compound  space group  experiment  functional  remark  maximum local magnetic moment [Bohr magnetons]  saturation magnetic polarisation J_s [T]  magnitude of the spin polarisation of the Fermi-level density of states [%]  E(lowest non-FM order) − E(FM) [meV per magnetic atom]
LiZr3Zn2N  #227  -  r2SCAN meta-GGA  -  0.19  0.17  29  10
CrB-type MnB  -  saturation moment per atom 0.77 μB (10 K, vibrating-sample magnetometry)  r2SCAN meta-GGA  -  2.16  1.46  8  5
Cr2Pt2AlGe  #187  -  r2SCAN meta-GGA  -  3.40  0.00  0.00  -208
NbFe2Au7  #129  -  r2SCAN meta-GGA  the magnetic order is undecided  3.10  0.39  19  0.0